At the SG4 level, ordered Ga0.5Al0.5P (space group C2/m) shows a bulk modulus of 80 GPa.

According to r2SCAN meta-GGA, Cu2FeSiSe4 (space group I-42m) has a bulk modulus of 72 GPa.

According to r2SCAN meta-GGA, ordered GeTe0.5Se0.5 (space group R-3m) has a bulk modulus of 57 GPa. Experiment gives GeTe0.5Se0.5 (alloy, R3m) a bulk modulus of 43 GPa (synchrotron powder XRD in a diamond anvil cell).

According to r2SCAN meta-GGA, glaserite-type K1.5Na0.5MoO4 (space group P-3m1) has a bulk modulus of 32 GPa.

According to r2SCAN+rVV10, Ba6Mg2Sb2Te5 (space group R-3m) has a bulk modulus of 35 GPa.

At the r2SCAN meta-GGA level, Ta2Co3Ru3 (space group Pmmm) shows a bulk modulus of 229 GPa.

According to r2SCAN meta-GGA, Ti3Au4Al2 (space group P-3m1) has a bulk modulus of 145 GPa.

According to r2SCAN meta-GGA, La2RuC4 (space group Ibam) has a bulk modulus of 129 GPa.

According to r2SCAN meta-GGA, TlHP2O7 (space group P21/c) has a bulk modulus of 56 GPa.

At the r2SCAN meta-GGA level, Ca2CuAl4Ge2 (space group I4/mmm) shows a bulk modulus of 68 GPa.

At the r2SCAN meta-GGA level, Mg5Ag2Ga2 (space group C2/m) shows a bulk modulus of 55 GPa.

At the GGA-PBEsol level, CsMgSbCl6 (space group P312) shows a bulk modulus of 16 GPa.

At the PBEsol+U level, vacancy-ordered double perovskite Cs2PtBr6 shows a bulk modulus of 11 GPa.

At the EAM (force field) level, Ag2Au2Al (space group C2/m) shows a bulk modulus of 127 GPa.

According to r2SCAN+rVV10, C14H12O2Se (space group C2/c) has a bulk modulus of 14 GPa.

According to MACE-MPA-0 (machine-learned potential), MgCd2Sc6Pb3 (space group C2/m) has a bulk modulus of 57 GPa.

According to r2SCAN meta-GGA, SrAg2GaSn (space group Imm2) has a bulk modulus of 58 GPa.

At the r2SCAN meta-GGA level, KSH (space group P21/m) shows a bulk modulus of 16 GPa.

According to r2SCAN meta-GGA, Y5Ir2Sb (space group I4/mcm) has a bulk modulus of 69 GPa.

According to r2SCAN+rVV10, Ba3Sn2O7 (space group I4/mmm) has a bulk modulus of 131 GPa.

At the r2SCAN meta-GGA level, Hf2AlC (space group R-3m) shows a bulk modulus of 140 GPa.

According to GGA-PBEsol, TiAg2In4 (space group P4/mmm) has a bulk modulus of 82 GPa.

According to MACE-MPA-0 (machine-learned potential), ordered InAs0.4Sb0.6 (space group R-3m) has a bulk modulus of 50 GPa.

According to r2SCAN meta-GGA, Zr2VMn3 (space group R-3m) has a bulk modulus of 87 GPa.